Simulation summary

Ta4RhFe3 (P4/mmm) / PET-OMat-S (machine-learned potential) (remark: without LO-TO splitting) / top zone-centre optical mode: 204 cm⁻¹
Pb2Si (lead silicide) (P3m1) / DFT (PBEsol) (remark: without LO-TO splitting) / top zone-centre optical mode: 278 cm⁻¹
intermetallic Ta4W5 (I4/mmm) / MACE-MPA-0 (machine-learned potential) (remark: without LO-TO splitting) / top zone-centre optical mode: 179 cm⁻¹
ordered In0.75Al0.25Sb0.75As0.25 (Cm), [100] axis strained uniaxially by -1% / DFT (PBEsol) (remark: without LO-TO splitting) / top zone-centre optical mode: 321 cm⁻¹
nantokite (CuCl) / DFT (PBEsol) (remark: without LO-TO splitting) / top zone-centre optical mode: 168 cm⁻¹; vs measured: highest zone-centre phonon = 166 cm⁻¹ (4.2 K, inelastic neutron scattering)
C2As2O6S2 (C2/c), at 6 GPa / rVV10 (remark: without LO-TO splitting) / top zone-centre optical mode: 1541 cm⁻¹
InCuHfSe3 (Cmcm) / PET-OMAD-S (machine-learned potential) (remark: without LO-TO splitting) / top zone-centre optical mode: 211 cm⁻¹
Au2PBi (I-42d) / PET-OMAD-S (machine-learned potential) (remark: without LO-TO splitting) / top zone-centre optical mode: 423 cm⁻¹
2H-ScCuO2, [0001] axis strained uniaxially by +2% / DFT (PBEsol) (remark: without LO-TO splitting) / top zone-centre optical mode: 709 cm⁻¹
La3Ta2N5Se2 (I4/mmm) / DFT (r2SCAN) (remark: has imaginary modes; without LO-TO splitting) / top zone-centre optical mode: 929 cm⁻¹
ordered Al0.5In0.5P0.75As0.25 (P3m1) / DFT (PBEsol) (remark: without LO-TO splitting) / top zone-centre optical mode: 428 cm⁻¹
Ca3N2 (calcium nitride) (P63/mmc) / DFT (r2SCAN) (remark: without LO-TO splitting) / top zone-centre optical mode: 523 cm⁻¹
Ti6O (P-31m) / GFN1-xTB (tight binding) (remark: without LO-TO splitting) / top zone-centre optical mode: 315 cm⁻¹
AgGaSeTe (I212121) / DFT (r2SCAN) (remark: without LO-TO splitting) / top zone-centre optical mode: 226 cm⁻¹
Ta3B4 (tantalum boride) (Immm) / DFT (r2SCAN) (remark: without LO-TO splitting) / top zone-centre optical mode: 773 cm⁻¹
L10 FePt (P4/mmm) / EAM (force field) (remark: without LO-TO splitting) / top zone-centre optical mode: 232 cm⁻¹
CsHgBiBr3Cl3 (P1), at the lattice parameters of RbHgBiBr3Cl3 / DFT (r2SCAN) (remark: without LO-TO splitting) / top zone-centre optical mode: 253 cm⁻¹
Cu2HgSiSeS2Te (Cm), -1% uniaxial strain along [100] / hybrid DFT (HSE06) (remark: without LO-TO splitting) / top zone-centre optical mode: 479 cm⁻¹
intermetallic FeCoNi2 (P4/mmm) / MEAM (force field) (remark: without LO-TO splitting) / top zone-centre optical mode: 300 cm⁻¹
Sr4Si3O10 (I4/mmm) / rigid-ion Morse (force field) (remark: without LO-TO splitting) / top zone-centre optical mode: 866 cm⁻¹
brownmillerite Ca2Al2O5 / DFT (r2SCAN) (remark: without LO-TO splitting) / top zone-centre optical mode: 825 cm⁻¹
brannerite-type MnV2O6 / r²SCAN+U (remark: without LO-TO splitting) / top zone-centre optical mode: 874 cm⁻¹
Re3P (rhenium phosphide) (I-4) / DFT (PBEsol) (remark: without LO-TO splitting) / top zone-centre optical mode: 426 cm⁻¹
TiMo2Se6 (titanium molybdenum selenide) (P3m1) / GFN1-xTB (tight binding) (remark: doubtful: it relaxed to a cell whose proportions differ from the given one's by over 8%; without LO-TO splitting) / top zone-centre optical mode: 281 cm⁻¹
Li4AgCl5 (lithium silver chloride) (R-3m) / DFT (r2SCAN) (remark: without LO-TO splitting) / top zone-centre optical mode: 393 cm⁻¹
RbKCdO2 (rubidium potassium cadmium oxide) (I4mm) / SevenNet-l3i5 (machine-learned potential) (remark: without LO-TO splitting) / top zone-centre optical mode: 603 cm⁻¹
ordered Ga0.75Al0.25N (Cm) / DFT (r2SCAN) (remark: without LO-TO splitting) / top zone-centre optical mode: 712 cm⁻¹
intermetallic Ni2Sn3 (P-3m1) / MACE-MPA-0 (machine-learned potential) (remark: without LO-TO splitting) / top zone-centre optical mode: 161 cm⁻¹
intermetallic Ag5Au2 (I4/mmm) / MACE-MPA-0 (machine-learned potential) (remark: without LO-TO splitting) / top zone-centre optical mode: 142 cm⁻¹
ordered In0.5Al0.5P0.75Sb0.25 (R3m) / HISS (remark: without LO-TO splitting) / top zone-centre optical mode: 454 cm⁻¹
RuCu7 (Fm-3m) / PET-OMat-S (machine-learned potential) (remark: without LO-TO splitting) / top zone-centre optical mode: 263 cm⁻¹
SnTaNbO6 (tin tantalum niobium oxide) (Cm), -0.5% isotropic strain within the (001) plane / hybrid DFT (HSE06) (remark: without LO-TO splitting) / top zone-centre optical mode: 897 cm⁻¹